Crystal, Symmetry, System, experiment, Theory, Remark, Result
Sc2OsPt, Fm-3m, -, -, DFT (r2SCAN), -, formation energy -0.91 eV per atom
antifluorite dipotassium telluride, -, "+2% uniaxial strain along [001], other dimensions held", -, DFT (PBEsol), -, electron effective mass 0.29 electron masses
Pd2AgH2, P3m1, -, -, PBEsol with the coupling to phonons, -, Sommerfeld coefficient γ 4.14 mJ/(mol K²)
NaGeTaS5, P-1, -, -, r²SCAN+rVV10, -, volume 23.1 Å³ per atom
Fe2MnSi, Fm-3m, -, saturation moment per atom = 0.525 μB (magnetization), DFT (PBE), -, magnetic moment 0.00 μB per atom
Sr2PH, P3m1, "(11-20) facet, 8.8 Å film", -, DFT (PBE), doubtful: it includes the strain energy of another functional's geometry, surface energy 0.55 J/m²
rock-salt tin monoarsenide, -, at 4.5 GPa, -, DFT (r2SCAN), -, "density of states within about 0.2 eV of the Fermi level 0.293 states/eV per atom; mean Fermi velocity 15.59 10⁵ m/s; Drude plasma energy (mean over directions) 9.114 eV; resistivity times mean free path, ρλ (mean over directions) 9.275 10⁻¹⁶ Ω m²"
PdAuSnSb, P3m1, -, -, PET-MAD-S 1.6 (machine-learned potential), -, lowest optical phonon at the zone centre (negative if imaginary) 55.12 cm⁻¹
cubic boron monoarsenide, F-43m, +2.4% biaxial strain in the (110) plane, -, GFN1-xTB (tight binding), -, "energy relative to the unstrained cell 17.11 meV/atom; mean in-plane stress, positive in tension 8.379 GPa"
Bi2MoO6, Aea2, -, -, DFT (r2SCAN), -, "electronic permittivity 5.79; lowest optical vibration at Γ -38 cm⁻¹; highest vibration at Γ, with the longitudinal shift 953 cm⁻¹"
TaMoTe2, P-6, -, -, r²SCAN+rVV10, -, density 7.96 g/cm³; energy above competing phases 118 meV/atom; cohesive energy 5.06 eV/atom; states at Fermi level 0.59 per eV per atom
IrRh, P4/mmm, -, -, DFT (LDA), -, transverse speed of sound in a polycrystal 3.458 km/s; elastic Debye temperature 479.6 K
LiTaNi2Sb2, I-42d, -, -, DFT (r2SCAN), -, density 8.79 g/cm³; energy above competing phases -80 meV/atom; cohesive energy 4.48 eV/atom
nickel disilicide, Fm-3m, "-2.25% uniaxial strain along [001], other dimensions held", "unstrained NiSi2 (Fm-3m): resistivity = 50 μΩ cm, resistivity = 50 μΩ cm (approximate)", DFT (PBEsol), -, resistivity from phonons at 300 K (in the basal plane) 10.85 μΩ cm; resistivity from phonons at 300 K (along c) 11.68 μΩ cm; electron-phonon coupling constant λ 0.263; electrons' mean free path at 300 K 13.87 nm
HfCoGa, P-62m, "(10-10) surface, 17.9 Å film", -, DFT (LDA), -, density of states within about 0.2 eV of the Fermi level 0.744 states/eV per atom
Co9Ni7H4, P-3m1, -, -, DFT (r2SCAN), -, density 8.79 g/cm³; energy above competing phases 37 meV/atom; cohesive energy 4.20 eV/atom; states at Fermi level 0.70 per eV per atom
La2SnS, R-3m, -, -, DFT (PBE), -, magnetic moment 0.00 μB per atom
MnS2, -, "sheet, two layers, turned 180°, S over S", -, HSEsol, -, largest spin moment on one atom 3.178 μB
Ba3P14, C2, -, -, r²SCAN+rVV10, -, density 3.05 g/cm³; cohesive energy 3.85 eV/atom
wurtzite GaN, P63mc, +1.2% biaxial strain in the (11-20) plane, unstrained GaN (P63mc): static permittivity = 9 (300 K), DFT (PBE), -, static dielectric constant 11.3
NaAgTe6, Pm-3m, -, -, r²SCAN+rVV10, -, formation energy -0.21 eV per atom
CsGaSiTe4, I-4, -, -, DFT (r2SCAN), -, density 4.39 g/cm³; cohesive energy 3.04 eV/atom
BaAg2SiSe4, I-42m, -, -, "the study of doping limits (r²SCAN, against HSE06's band edges)", -, n-type doping limit below the conduction-band bottom 0.87 eV
"Si: silicon with 3 B added and 1 Si removed, in charge state −1, structure 41cbb6", -, -, -, PBEsol, -, energy from the start -0.24 eV